Computed values

compound  symmetry  system  experiment  theory  remark  result
LiNbS2  P-6m2, #187  -  -  vdW-DF-C09  -  hole eff. mass (directional harmonic avg.) 0.700 m0; arithmetic mean of the Voigt and Reuss shear moduli 31.40 GPa; Hill Young's modulus EH 84.09 GPa; elastic tensor component C11 190.0 GPa; elastic tensor component C12 47.00 GPa
Pt2PdIn  P4/mmm, #123  -  -  DFT (r2SCAN)  -  DOS(EF) 0.84 per eV per atom
KPaV2O8  P-3m1  -  -  DFT (r2SCAN)  -  principal component of the electric field gradient at the potassium site -1.27 ×10²¹ V/m²; K-site field-gradient asymmetry parameter 0.00; absolute value of the nuclear quadrupole coupling constant of potassium 1.85 MHz; max. NQR freq. (K) 0.925 MHz; principal component of the electric field gradient at the protactinium site -28.6 ×10²¹ V/m²; Pa-site field-gradient asymmetry parameter 0.00
Li4Re3O8  R-3m, #166  -  -  DFT (r2SCAN)  -  Weiss constant θ -314 K
tetragonal ruthenium sesquisilicide  P-4c2, #116  hole transport  -  HSE06 + spin-orbit coupling  -  thermopower S with 1e+18 carriers/cm³ at room temperature 377 μV K⁻¹; thermopower S with 1e+19 carriers/cm³ at room temperature 190 μV K⁻¹; thermopower S with 1e+20 carriers/cm³ at room temperature 57 μV K⁻¹; thermopower S with 1e+21 carriers/cm³ at room temperature 38 μV K⁻¹
MgZrAu4  Cmmm  -  -  DFT (r2SCAN)  -  absolute value of the nuclear quadrupole coupling constant of zirconium 14.4 MHz; max. NQR freq. (Zr) 4.02 MHz
SrCaRu  C2/m, #12  -  -  r²SCAN+rVV10  -  formation energy per atom 0.11 eV atom⁻¹
CsCe6O12  P-3m1, #164  -  -  DFT (r2SCAN)  -  mean atomic volume 15.0 A^3/atom
tetragonal NbP(001)/monoclinic HfO2(11-1) junction  -  -  -  r²SCAN+rVV10  -  minimum distance across the interface d_min 2.14 Å
ordered Mg0.75Cd0.25O  Cmmm, #65  -  -  DFT (r2SCAN)  -  r2SCAN-calculated gap in the absence of spin-orbit effects 3.09 eV
black orthorhombic caesium lead iodide  -  -  a = 8.864, b = 12.484, c = 8.578 Å (295 K, diffraction, on the paper's own axes)  revTPSS  -  lattice parameter along the a axis 9.084 Å; b lattice parameter 12.595 Å; cell length c 8.599 Å
V5Te4  C2/m  at 300 K  -  DFT (r2SCAN)  -  median mean free path (MFP) of heat-conducting phonons 59 nm; median speed of heat-carrying phonons 2.3 km/s; median lifetime of heat-carrying phonons 24 ps
Ga7Al  P-6m2  -  -  PET-MAD-S 1.6 (machine-learned potential)  -  frequency of the lowest Γ-point optical mode (negative values denote imaginary frequencies) 21.63 1/cm
MgInSn4  P21/c, #14  -  -  DFT (r2SCAN)  -  absolute value of the nuclear quadrupole coupling constant of indium 122 MHz; max. NQR freq. (In) 20.2 MHz
Si2ON2 (disilicon dinitride oxide)  Cmc21, #36  native nitrogen interstitial (N_i), at the chemical potential limit most favorable to the defect  -  r²SCAN with HSE06 band edges  -  formation energy (EF = Eg/2) 5.46 eV
Dy2Pd2Pb  P4/mbm, #127  neutral missing palladium atom (VPd), Pd-rich conditions  -  DFT (r2SCAN)  -  ΔEf 1.62 eV
SrLaRh  R-3m  -  -  r²SCAN+rVV10  -  exfoliation energy normalised by in-plane area 48.4 meV/Å²; E_exfol/atom 244 meV atom⁻¹; exfoliation energy relative to a lower-energy bulk stacking 52.0 meV/Å²; monolayer density of states at the Fermi level 0.96 per eV per atom; ΔV_vac across the monolayer 0.12 eV
Heusler TiCo2Al  Fm-3m  W substituting for Ti, 1 in 8  -  rev-vdW-DF2  doubtful: it includes the strain energy of another functional's geometry  energy of substitution 1.63 eV
Sc2Mg3Co2  Cmmm  -  -  DFT (r2SCAN)  -  TN 476 K; TMF 756 K; Weiss constant θ 721 K; magnon energy bandwidth 937 meV
ZrGeO4 (zirconium germanate)  I41/amd, #141  hole transport  -  r²SCAN + spin-orbit coupling  -  thermopower S with 1e+18 carriers/cm³ at room temperature 697 μV K⁻¹; thermopower S with 1e+19 carriers/cm³ at room temperature 499 μV K⁻¹; thermopower S with 1e+20 carriers/cm³ at room temperature 307 μV K⁻¹; thermopower S with 1e+21 carriers/cm³ at room temperature 145 μV K⁻¹
CuHfO3  P63/mmc  -  -  r²SCAN+U  -  computed band gap 1.59 eV
PtIn2I8  C2/m  -  -  r²SCAN+rVV10  -  mean Bader atomic volume of platinum 24.3 Å³; mean Bader atomic volume of indium 22.0 Å³; mean Bader atomic volume of iodine 48.1 Å³
SrPd4F12  Im-3, #204  -  -  DFT (r2SCAN)  With all its spins parallel, the crystal lies 60 meV per spin above this order in r2SCAN, which is far more than in the model. So its spins don't follow the model, and none of these values can be relied on  Weiss constant θ -74 K
NiPt3  R-3m, #166  -  -  DFT (PBEsol)  doubtful  total magnetic moment per atom 0.24 Bohr magnetons per atom
orthorhombic Sr2PdO3(001)/cubic Ge(111) junction  -  -  -  r²SCAN+rVV10 with HSE06 band edges  -  valence-band offset (Sr2PdO3 minus Ge) -1.51 eV; conduction-band offset (Sr2PdO3 minus Ge) -0.155 eV
SrRh3Ge2  P6/mmm  -  -  DFT (r2SCAN)  -  bulk modulus K 145 GPa
ScAgGe  P-62m  (10-10) surface, 19.7 Å film  -  DFT (r2SCAN)  -  surface formation energy 1.42 J/m^2
cubic YH2(111)/rhombohedral Bi2GeTe4(0001) junction, coincidence cell 2  -  -  -  r²SCAN+rVV10  this method failed a lab check: work of separation  work of separation 1.19 J/m^2
4H-SiC(0001) covered by ScRe2  -  -  -  r²SCAN with HSE06 band edges  this method failed its lab check  n-type Schottky barrier height 0.86 eV; p-type Schottky barrier height 2.28 eV
Al2Se3  Cc  (010) surface, ending in Al over AlSe3, from the bulk band edges  -  hybrid DFT (HSE06)  -  CBM depth below vacuum 3.36 eV
ordered Mg0.25Hg0.75Te  I-42m, #121  -  -  r²SCAN+rVV10  -  electron band mass 0.05 m0
LaFCl2  P63/mmc, #194  -  -  DD-PBE0  -  computed band gap 7.24 eV